| Compound | Symmetry | System | Theory | Remark | Result | experiment |
|---|---|---|---|---|---|---|
| MnS2 | Pnnm | - | DFT-r2SCAN | - | elastic constant C11 124 GPa; elastic constant C12 52.6 GPa; elastic constant C13 48.8 GPa; elastic constant C22 121 GPa; elastic constant C23 48.3 GPa; elastic constant C33 132 GPa | - |
| β-MgMoO4 | - | H interstitial | r²SCAN with HSE06 band edges | - | no. of unpaired electrons for defect charge +1 0.00; no. of unpaired electrons for defect charge 0 1; no. of unpaired electrons for defect charge -1 0.00 | - |
| zincblende AlAs | F-43m | - | DFT-r2SCAN | - | calculated band-gap energy 1.81 eV | band gap 2.2 eV (298 K) |
| Y2RuRh | Fm-3m | - | DFT-r2SCAN | - | absorption cross section per unit volume of a small sphere in water from 400 to 700 nm 22 μm²/μm³; absorption cross section per unit volume of a small sphere in water from 700 to 1350 nm 6.3 μm²/μm³ | - |
| Ti6Ni7 | R-3m | - | DFT-r2SCAN | - | shortest Ni–Ni distance 2.36 Å; shortest Ti–Ni distance 2.57 Å | - |
| Ti2FeIr2PdZnGa | I212121 | - | DFT-r2SCAN | - | average DOS within approximately ±0.4 eV of the Fermi level 0.374 states/eV per atom; spin polarization around the Fermi energy -3.38 %; highest spin moment of any atom 1.337 Bohr magnetons | - |
| BaPtAg2 | R3m | - | DFT-r2SCAN | - | absorption cross section per unit volume of a small sphere in water from 400 to 700 nm 21 μm²/μm³; absorption cross section per unit volume of a small sphere in water from 700 to 1350 nm 8.0 μm²/μm³ | - |
| Ti2Fe3IrSi2 | I-42d | - | DFT-r2SCAN | - | largest site-resolved magnetic moment 0.96 Bohr magnetons; magnetisation μ_0M 0.00 T; FM stabilisation energy against the most favourable competing order -26.2 meV per magnetic atom | - |
| Sr2Sn(Se4)(OH)6·6H2O | P-1 | (1-10) surface, ending in H (out of OH3) over O, H, Sr, OH2 (out of OH3) and 2 O | r²SCAN+rVV10 | - | surface energy per unit area 0.40 J/m² | - |
| La3Cu4 | Cmcm | - | DFT-r2SCAN | - | modulus of rigidity (G) 12.4 GPa; Young modulus 34.8 GPa; Poisson's ratio 0.41; ρ 7.25 g cm⁻³; bulk modulus 61.5 GPa; elastic anisotropy index Aᵁ 1.0 | - |
| BiInSe2 | R3m | - | r²SCAN+SOC | The undoped crystal's own electrons and holes change the coefficient by 10 μV/K or more up to 10¹⁸ per cm³ at 300 K, up to 10¹⁹ at 600 K and up to 10²⁰ at 900 K, and the second set's often at heavier doping and lower temperature too. Those values hang on the gap, and on giving electrons and holes the same relaxation time. r2SCAN usually makes a gap too narrow. HSE06 gives these bands a gap of 0.20 eV | Seebeck coefficient S (undoped, DOS scattering, 300 K) -16 μV/K; Seebeck coefficient S (undoped, DOS scattering, 600 K) -50 μV/K; Seebeck coefficient S (undoped, DOS scattering, 900 K) -40 μV/K | - |
| ScHf2Zn6 | P6/mmm | - | DFT-r2SCAN | - | scandium 3d occupation number per atom 2.2; centroid of the occupied Sc 3d PDOS (E_F = 0) -1.67 eV; hafnium 5d occupation number per atom 3.7; centroid of the occupied Hf 5d PDOS (E_F = 0) -1.94 eV; zinc 3d occupation number per atom 9.9; centroid of the occupied Zn 3d PDOS (E_F = 0) -7.32 eV | - |
| C7H5AlCl2O2 | P-1 | - | r²SCAN+rVV10 | - | V/N 12.9 Å^3/atom | volume 13.42 Å³/atom (100 K, diffraction) |
| Sr2Se3 | I41md | at p = 1 GPa | DFT-HSE06 | - | lattice parameter along the a axis 5.901 Å; c-axis lattice parameter 15.91 Å; ρ 4.941 g cm⁻³; nearest-neighbor distance averaged over all atoms 2.786 Å; distance from selenium to the closest atom in its first coordination shell 2.382 Å; maximum first-shell bond length around selenium 3.207 Å | - |
| rh-In2O3 | - | Sn at the In position | r²SCAN with HSE06 band edges | further charges may be stable; Its formation energy is below zero at every Fermi level, so either the crystal takes up this defect in bulk, or a competing phase that would limit it isn't listed | (0/+) thermodynamic transition level above the valence band edge 2.72 eV; (0/+) thermodynamic transition level below the conduction band edge 0.02 eV | - |
| Cd3SbBr3 | Pm | - | SCAN | - | calculated band-gap energy 0.83 eV | - |
| FeNbTe2 | Pmna | - | r²SCAN+rVV10 | the magnetic order is undecided | largest site-resolved magnetic moment 2.52 Bohr magnetons; magnetisation μ_0M 0.26 T; abs((N_↑ − N_↓)/(N_↑ + N_↓)) at E_F 16 %; FM stabilisation energy against the most favourable competing order 0.0 meV per magnetic atom | - |
| Sc2SeO6 | P321 | at 300 kelvin | DFT-r2SCAN | - | a-axis phonon thermal conductivity κ_ph 4.9 W/m-K; κ_L along b 4.9 W/m-K; lattice thermal conductivity κ_l in the c direction 6.8 W/m-K | - |
| MgZrCu2 | Fm-3m | - | DFT-r2SCAN | - | Zr-4d N(E_F) per eV per Zr atom 0.87; Cu-3d N(E_F) per eV per Cu atom 0.096 | - |
| LaFe | R-3m | - | DFT-HSE06 | - | calculated band-gap energy 0.00 eV | - |
| La4SiSeS2 | P2/m | - | r²SCAN+rVV10 | - | V_zz at the Si nucleus 0.18 ×10²¹ V/m²; EFG asymmetry (Si) 0.02; V_zz at the Se nucleus -2.41 ×10²¹ V/m²; EFG asymmetry (Se) 0.58 | - |
| Fe2NiPt3 | Cmmm | - | DFT-r2SCAN | - | elastic constant C11 299 GPa; elastic constant C12 168 GPa; elastic constant C13 194 GPa; elastic constant C22 303 GPa; elastic constant C23 191 GPa; elastic constant C33 295 GPa | - |
| Cr(BF4)2 | C2/c | - | r²SCAN+U | - | averaged Cr self-IFC 196 N/m; averaged B self-IFC 589 N/m; averaged F self-IFC 231 N/m | - |
| InAsSb (Sb fraction 0.511) | F-43m | random alloy | DFT-HSE06 | - | calculated band gap including spin-orbit coupling 0.06 eV; calculated band gap bowing parameter 0.67 eV | - |